{"formula": "Os2GdB2", "sg": "Fddd", "xc": "DFT-r2SCAN", "atomic volume [Å^3/atom]": 14.7}
{"formula": "Ga5ZnY", "sg": "P4/mmm", "xc": "DFT-r2SCAN", "atomic volume [Å^3/atom]": 18.9}
{"formula": "LiIn", "sg": "Fd-3m", "measured": "volume = 19.53 Å³/atom (diffraction)", "xc": "PBE+D3", "atomic volume [Å^3/atom]": 19.2}
{"formula": "forsterite (Mg2SiO4)", "measured": "volume = 10.37 Å³/atom (295 K, diffraction)", "xc": "r2SCANh", "atomic volume [Å^3/atom]": 10.2}
{"formula": "GeVO(PO4)", "sg": "P-1", "xc": "r2SCAN+U", "atomic volume [Å^3/atom]": 12.5}
{"formula": "Ba3Pt4In2Ga2", "sg": "P-3m1", "xc": "DFT-r2SCAN", "atomic volume [Å^3/atom]": 26.8}
{"formula": "Sn2FeZnO6", "sg": "P1", "xc": "r2SCAN+U", "atomic volume [Å^3/atom]": 11.6}
{"formula": "Au2CoLa5", "sg": "Pbam", "xc": "DFT-r2SCAN", "atomic volume [Å^3/atom]": 29.1}
{"formula": "Cr0.5Zr0.5B2", "sg": "P6/mmm", "case": "random mixed crystal", "xc": "DFT-r2SCAN", "atomic volume [Å^3/atom]": 9.2}
{"formula": "Sn2Pb2S3Se", "sg": "Pmmm", "xc": "MS-PBEl", "atomic volume [Å^3/atom]": 26.5}
{"formula": "Heusler-type Mn3Si", "measured": "volume = 11.71 Å³/atom (diffraction)", "xc": "r2SCAN+rVV10", "atomic volume [Å^3/atom]": 12.1}
{"formula": "Pb2Pt", "sg": "Fm-3m", "xc": "optB86b-vdW", "atomic volume [Å^3/atom]": 25.9}
{"formula": "Au2La4N", "sg": "Cmce", "xc": "DFT-r2SCAN", "atomic volume [Å^3/atom]": 27.6}
{"formula": "Bi2O2Se", "sg": "I4/mmm", "measured": "volume = 18.49 Å³/atom (diffraction)", "xc": "SevenNet-0 (machine-learned potential)", "atomic volume [Å^3/atom]": 19.1}
{"formula": "Ni2CoGe2", "sg": "Pnma", "xc": "DFT-r2SCAN", "atomic volume [Å^3/atom]": 12.4}
{"formula": "AuAgO2", "sg": "Cmcm", "xc": "DFT-r2SCAN", "remark": "doubtful: it relaxed to a cell whose proportions differ from the given one's by over 8%", "atomic volume [Å^3/atom]": 15.0}